1. LuRb2S4Sc (P-3m1), 300 K: r2SCAN+rVV10 median speed (heat carriers along the worst direction) 1.7 km/s, median lifetime (heat carriers along the worst direction) 23 ps
2. (010) LiO3Ta surface (Pnma), top layer a half-occupied layer of Li, then O: r²SCAN tensile surface stress averaged over directions 1.2 N/m
3. R-3 MgPdF6(11-20) on C2/m In2Ge2O7(110): r2SCAN+rVV10 with HSE06 band edges valence offset (film less substrate) -1.70 eV, conduction offset (film less substrate) -1.34 eV
4. SnBr4·5H2O (C2/c): r2SCAN+rVV10 volume 13.4 Å³/atom; vs experimental value: volume 13.80 Å³/atom (100 K, diffraction)
5. orthorhombic Ca2SiO4(100)/tetragonal InGaP2(100) [zincblende (110)] junction: r2SCAN+rVV10 with HSE06 band edges valence offset (film less substrate) -2.39 eV, conduction offset (film less substrate) 1.76 eV
6. Pt3Rb2Se4 (Fmmm): r2SCAN+rVV10 shifted to the HSE06 gap refractive index at long wavelengths 2.68, electronic permittivity 7.18, refractive index at 589 nm 3.12, birefringence at long wavelengths 0.036, birefringence at 589 nm 0.404, onset of direct absorption at 1 per μm 2.05 eV
7. Be2CuAlTe4 (I-42m), at 4.5 GPa: HSE06 calculated smallest direct gap 2.336 eV
8. ordered W0.75Mo0.25 (P4/mmm): PBEsol elastic Debye temperature 391.6 K